1. monoclinic P₄Rb₅ (space group C2/m): r²SCAN+rVV10 net magnetic moment 0.00 μB per atom
2. monoclinic BiCrO₃ (space group P2₁/c): r²SCAN+U net magnetic moment 0.00 μB per atom [lab value: BiCrO3 (C2/c): saturation moment per atom = 0.01 μB (in a saturating field, approximate weak net moment of antiferromagnet, below 120 K)]
3. tetragonal Fe₃Rh₁₂Zn (space group P4/mmm): r²SCAN net magnetic moment 0.00 μB per atom
4. monoclinic In₂Na₃Sn (space group P2₁/m): r²SCAN net magnetic moment 0.00 μB per atom
5. trigonal AgBaCl₆Mn (space group P3̄1c): r²SCAN+U+rVV10 net magnetic moment 0.44 μB per atom
6. orthorhombic OPb (space group Imma): HSE06 net magnetic moment 0.00 μB per atom
7. tetragonal GdRu₂Si₂ (space group I4/mmm): r²SCAN net magnetic moment 1.44 μB per atom [lab value: saturation moment per atom = 1.4 μB (ThCr2Si2-type tetragonal, forced ferromagnetic, single crystal, 5 K, magnetization)]
8. trigonal O₆PdRbTe (space group P312): r²SCAN net magnetic moment 0.11 μB per atom
9. Sr2AuAl (space group R3m): r²SCAN+rVV10 net magnetic moment 0.04 μB per atom
10. hexagonal BOs₂ (space group P6₃/mmc): PBEsol net magnetic moment 0.00 μB per atom
11. monoclinic O₉PdV₃ (space group C2/c): r²SCAN net magnetic moment 0.00 μB per atom
12. Fe3Si (space group Fm-3m): RPBE net magnetic moment 1.29 μB per atom [lab value: saturation moment per atom = 1.15 μB (D0_3, polycrystal, 300 K, MPMS magnetometry)]
13. trigonal Gd₂I₂Sb (space group P3̄m1): r²SCAN+rVV10 net magnetic moment 0.00 μB per atom
14. L12 Ni₃Pt (space group Pm3̄m): r²SCAN net magnetic moment 0.71 μB per atom [lab value: saturation moment per atom = 0.415 μB (Cu3Au type, 0 K, ordered state)]
15. trigonal Pt₂S₂Se₄V (space group P3̄m1), AFM stacking of FM (101̄0) layers: LDA net magnetic moment 0.00 μB per atom
16. double perovskite MnNiO₆Tl₂: r²SCAN+U net magnetic moment 0.50 μB per atom